Computed values

calcium zinc oxide CaZn<sub>2</sub>O<sub>3</sub> (Cmc2<sub>1</sub>) | DFT-r2SCAN | V/N 13 Å³ per atom
cubic PbTiO<sub>3</sub> | DFT-PBEsol | V/N 12 Å³ per atom [measured: PbTiO3 (P4mm): volume = 12.62 Å³/atom (298 K, diffraction)]
Ag<sub>5</sub>Ga<sub>3</sub> intermetallic (P-4m2) | DFT-r2SCAN | V/N 17 Å³ per atom
Ru<sub>3</sub>AlNi<sub>2</sub> intermetallic (P3m1) | BEEF-vdW | V/N 13 Å³ per atom
potassium magnesium zinc fluoride K<sub>2</sub>MgZnF<sub>6</sub> (Fm-3m) | PET-OMAD-S (machine-learned potential) | V/N 13 Å³ per atom
ScTiCo intermetallic (P4/nmm) | DFT-r2SCAN | V/N 17 Å³ per atom
wolframite NiWO<sub>4</sub>, biaxial ε<sub>∥</sub> = +1.5%, (010) plane | r²SCAN+rVV10 (remark: not the ground state) | V/N 11 Å³ per atom [measured: unstrained NiWO4 (P2/c): volume = 10.65 Å³/atom (diffraction)]
C<sub>14</sub>H<sub>18</sub>Br<sub>2</sub>At<sub>2</sub>N<sub>2</sub> (P-1), -0.75% axial strain in the [100] direction | DFT-r2SCAN | V/N 13 Å³ per atom
CaPt4P6 (C2/c) | DFT-r2SCAN | V/N 17 Å³ per atom
PbSn2Te2Se (C2) | DFT-PBEsol | V/N 30 Å³ per atom
YSbO<sub>2</sub>S (P3m1) | DFT-HSE06 | V/N 17 Å³ per atom
TiPt (R-3m) | MEAM (force field) | V/N 16 Å³ per atom [measured: TiPt (Pm-3m): volume = 16.26 Å³/atom (diffraction)]
CdZnSSe (P-6m2) | r²SCAN+rVV10 | V/N 19 Å³ per atom
CuAu-I ordered InGaAs<sub>2</sub> | r²SCANh | V/N 25 Å³ per atom
lithium silver bromide Li<sub>4</sub>AgBr<sub>5</sub> (R3m) | DFT-r2SCAN | V/N 26 Å³ per atom
lanthanum iron telluride La<sub>2</sub>Fe<sub>2</sub>Te<sub>5</sub> (Cmc2<sub>1</sub>) | DFT-r2SCAN | V/N 29 Å³ per atom
Ra<sub>2</sub>Fe<sub>4</sub>AsP<sub>3</sub> (Amm2) | r²SCAN+rVV10 | V/N 19 Å³ per atom
potassium uranium oxide K<sub>2</sub>UO<sub>4</sub> (Cmmm) | SevenNet-l3i5 (machine-learned potential) | V/N 22 Å³ per atom [measured: K2UO4 (I4/mmm): volume = 17.62 Å³/atom (diffraction)]
iron cobalt zinc carbide FeCo<sub>2</sub>ZnC (C2/m) | DFT-r2SCAN | V/N 11 Å³ per atom
LiLaOS (P4/nmm) | PET-MAD-S 1.6+D3(BJ) (machine-learned potential) | V/N 17 Å³ per atom
hafnium tantalum titanium silicide Hf<sub>3</sub>Ta<sub>4</sub>TiSi<sub>4</sub> (Amm2), biaxial ε<sub>∥</sub> = -1%, (001) plane | DFT-r2SCAN | V/N 17 Å³ per atom
Ga<sub>2</sub>Al<sub>2</sub>NP<sub>3</sub> (C2) | GFN1-xTB (tight binding) | V/N 19 Å³ per atom
K22CaCu8O16 (C2) | r²SCAN+U | V/N 20 Å³ per atom
antiperovskite Ca3SnO (Pm-3m) | vdW-DF2 | V/N 24 Å³ per atom [measured: volume = 22.59 Å³/atom (diffraction)]
Zr3CAs (Cmcm) | PET-OMAD-S (machine-learned potential) | V/N 17 Å³ per atom
rock-salt BiSe | DFT-r2SCAN | V/N 29 Å³ per atom [measured: volume = 26.87 Å³/atom (diffraction)]
yttrium magnesium nitride Y<sub>2</sub>MgN (Cmcm), nonmagnetic calculation | DFT-r2SCAN | V/N 21 Å³ per atom
Hf<sub>3</sub>TiPd<sub>2</sub> intermetallic (P4mm), biaxial ε<sub>∥</sub> = -1.6%, (001) plane | DFT (LDA) | V/N 17 Å³ per atom
Tl<sub>2</sub>GeCl<sub>2</sub>F<sub>4</sub> (C2/m) | r²SCAN+rVV10 | V/N 19 Å³ per atom
MgAsS<sub>3</sub> (C2/m) | r²SCAN+rVV10 | V/N 22 Å³ per atom
scandium hafnium chromium carbide Sc<sub>6</sub>Hf<sub>2</sub>CrC<sub>8</sub> (P-31m) | DFT-r2SCAN | V/N 13 Å³ per atom
TiNb5 (Cmmm), at 2.5 GPa | DFT-r2SCAN | V/N 18 Å³ per atom